Simulation summary

Within PET-OMAD-S (machine-learned potential), ordered Sc0.5In0.5N (space group I-42d) is found to have a bulk modulus B_0 of 136 GPa.
Within DFT-PBEsol, Li2NaSb (space group Fm-3m) (external pressure of 5 GPa) is found to have a lowest q = 0 optical phonon frequency ν_opt (minus sign if imaginary) of 175.8 cm⁻¹, an average κ_L at 300 K of 7.029 W/m-K and an isotropic average of the lattice thermal conductivity tensor at 300 K in the absence of isotopic disorder of 7.363 W/m-K.
Within DFT-r2SCAN, Lu4Y2MgNi2 (space group Immm) is found to have a density ρ of 7.76 g/cc, a cohesive energy (E_coh) of 4.27 eV/atom and a total DOS at the Fermi energy of 0.922 per eV per atom.
Ti2BS (space group P-3m1) was studied in DFT-PBE, where its E_form equals -0.88 eV/atom.
Ta2Zn2Mg2O9 (space group P-3c1) was studied in r²SCAN+rVV10, where its E_form equals -2.75 eV/atom.
B2AlP2Sb (space group P3m1) was studied in DFT-PBEsol, where its G_VRH equals 72.73 GPa, its E_VRH equals 177.9 GPa, its elastic tensor component C11 equals 204.2 GPa, its elastic tensor component C12 equals 54.00 GPa and its elastic tensor component C13 equals 48.36 GPa.
Within rev-vdW-DF2, AlGaO3 (space group R3m) (+1% (0001) biaxial strain) is found to have a mean atomic volume of 10.2 Å3/atom.
When HfO2 (P21/c) is measured, the volume is 11.53 Å³/atom (diffraction). Within DFT-PBE, rutile HfO2 (space group P42/mnm) is found to have a mean atomic volume of 12.7 Å3/atom.